According to r2SCAN+rVV10, indium antimonide-IV (space group #63) has a volume of 27.9 Å³/atom. In the lab, InSb (F-43m) shows a volume of 33.98 Å³/atom (diffraction). At the DFT (r2SCAN) level, TiPd₂Cu (space group #59) shows a volume of 14.1 Å³/atom. According to r2SCAN+rVV10, barium hexafluoroarsenate (space group #2) has a volume of 13.0 Å³/atom. According to DFT (r2SCAN), BaPa2O6 (space group C2/m) has a volume of 14.7 Å³/atom. At the DFT (r2SCAN) level, ordered Ba₀.₂₅Ca₀.₇₅Mg₂ (space group #160) shows a volume of 29.7 Å³/atom. According to optPBE-vdW, VNb (space group P4/nmm) has a volume of 15.9 Å³/atom. According to DFT (r2SCAN), La₆Ir₃Zn (space group #11) has a volume of 30.2 Å³/atom. At the DFT (r2SCAN) level, La₂AuAl (space group #11) shows a volume of 28.6 Å³/atom. At the DFT (r2SCAN) level, Zn₅InGaO₈ (space group #11) shows a volume of 11.8 Å³/atom. At the r2SCAN+rVV10 level, C₃H₄BrN₃O₃Pb (space group #33) shows a volume of 12.2 Å³/atom. Experiment gives it a volume of 12.76 Å³/atom (298 K, diffraction). According to DFT-PBEsol, indium phosphate (space group #141) has a volume of 11.1 Å³/atom. As measured, InPO4 (Cmcm) has a volume of 11.75 Å³/atom (diffraction). According to PET-MAD-S 1.6 (machine-learned potential), Li₃Ag₂HgAt₆ (space group #157) has a volume of 39.0 Å³/atom. At the DFT-PBEsol level, LaRhGa₆ (space group #123) shows a volume of 18.4 Å³/atom. According to PET-MAD-S 1.6 (machine-learned potential), IrCu₃ (space group #25) has a volume of 12.3 Å³/atom. According to DFT-PBEsol, GdZn2Si2 (space group I4/mmm) has a volume of 17.0 Å³/atom. According to HSEsol, BaInGa₂Ge (space group #44) has a volume of 23.8 Å³/atom.